DFT results

DFT (r2SCAN) predicts that Ni2In-type GaNiMn has a d ln M/d ln V of 0.38 and a bulk modulus −V(∂P/∂V) of 139 GPa. In the lab, it shows a bulk modulus of 93.7 GPa (hexagonal, low-pressure, 300 K, synchrotron powder XRD in diamond anvil cell).
hybrid DFT (HSE06) gives a (11$\bar{2}$0)-oriented surface of ordered Na$_{0.5}$Li$_{0.5}$BeP (P$\bar{3}$m1, trigonal) (5.5 Å thick) a surface ionization potential of 5.1 eV.
SOGGA predicts that TaNbCr3Co (P2/c) (2 + 2 superlattice) has a DOS within ~0.4 eV of E$_F$ of 1.319 states/eV per atom, a degree of spin polarisation around E$_F$ of -0.57 % and a maximum local spin moment of 0.387 μ_B.
DFT (r2SCAN) gives NaI3O8 (P-4) a specific heat c$_v$ at 298 K of 0.441 J/g·K.
r2SCAN+U gives Pd$_3$FeBi$_2$O$_8$ (P$\bar{1}$, triclinic) a Drude plasma energy ħΩ_p of 2.11 eV, a r.m.s. Fermi speed of 3.02 ×10⁵ m/s, an interconnect figure of merit ρλ of 44.8 ×10⁻¹⁶ Ω m², an ω$_p$,min of 0.69 eV, a highest plasma frequency ω$_p$ in any direction of 3.48 eV and a product of bulk resistivity and mean free path (ρ$_{0λ}$) along the optimal axis of 20.0 ×10⁻¹⁶ Ω m².
DFT (r2SCAN) gives PdLaSi$_2$ (Cmcm, orthorhombic) an ε″ (interband, 0.5 eV) of 46, an ε″ (interband, 0.75 eV) of 29, an ε″ (interband, 1 eV) of 23, an ε″ (interband, 1.25 eV) of 20, an ε″ (interband, 1.5 eV) of 19 and an ε″ (interband, 2 eV) of 15.
PBE0 predicts that Ge on Al's site next to N on O's site in alpha-Al2O3 (R-3c) has a metastable trap level E$_t$ − E$_v$ (3+/2+) of 0.87 eV.
r2SCAN+rVV10 predicts that cubic C(110) covered by tetragonal CuAlS$_2$(110) has a minimum interfacial distance of 1.86 Å.
hybrid DFT (HSE06) gives ZnCdO2 (P4/mmm) (+2.4% uniaxial strain along [001]) (remark: doubtful) a calculated E$_g$^dir of 2.600 eV.
DFT (r2SCAN) predicts that Au$_6$PtPd (P4/mmm, tetragonal) has a formation enthalpy of 0.0 eV per atom.
SevenNet-l3i5 (machine-learned potential) predicts that a (010)-oriented surface of Al$_5$Co$_6$Nb (Cmmm, orthorhombic) (6.1 Å thick) has a surface energy γ of 1.8 J/m².
DFT (r2SCAN) gives RhMo$_2$Nb$_3$ (Cmmm, orthorhombic) a lightness in the CIE L*a*b* color space of 85, a CIELAB red-green coordinate a* of 1, a CIE b* of 6 and a CIELAB chroma of 6.
r2SCAN+rVV10 gives a neutral Te vacancy defect in ordered Cd$_{0.75}$Zn$_{0.25}$Te (I$\bar{4}$2m, tetragonal) (in the tellurium-rich limit) an E$_f$ (unrelaxed) of 3.92 eV and a change in total magnetization of 0.0 μ_B.
r2SCAN+rVV10 gives TiCdCs$_2$S$_4$ (Fddd, orthorhombic) a formation enthalpy of -1.4 eV per atom.
HSE06 + spin-orbit coupling predicts that free holes in alpha-quartz BeF$_2$ (remark: The holes are so heavy that they may hop rather than move in bands, which the calculation assumes) has a S at carrier concentration 1e+18 cm⁻³ and T = 300 K of 852 uV/K, a S at carrier concentration 1e+19 cm⁻³ and T = 300 K of 654 uV/K, a S at carrier concentration 1e+20 cm⁻³ and T = 300 K of 456 uV/K and a S at carrier concentration 1e+21 cm⁻³ and T = 300 K of 257 uV/K.
r2SCAN+DMFT at 600 K with a fixed double counting gives FeSi-type CoGe a magnetic-ion contribution to the states at the poorer edge of the DMFT gap (0 if there is no gap or a wide band sets it) of 0.00 %.